{"formula": "double perovskite Ba2NiO6Os", "experiment": "Ba2NiO6Os (P-3m1): saturation moment per atom 0.071 μB (powder, 5 K, SQUID isothermal magnetization)", "xc": "PBEsol", "remark": "doubtful", "total magnetic moment per atom [μB/atom]": 0.38}
{"formula": "C11H9ClN2O2", "sg": "P-1", "xc": "r2SCAN+SOC", "valence-band spin splitting [meV]": 0.00, "VB spin-splitting coefficient α [eV Å]": 0.00, "SOC-induced conduction-band spin splitting [meV]": 0.00, "linear spin-splitting coefficient of the conduction band [eV Å]": 0.00}
{"formula": "trigonal Se5TeTi3", "sg": "P31m, #157", "xc": "HSE06+D3(BJ)", "calculated bandgap [eV]": 0.00}
{"formula": "Ta3Ir12Ge2", "sg": "C222", "case": "(010) surface", "xc": "r2SCAN", "surface energy γ [J m-2]": 0.75}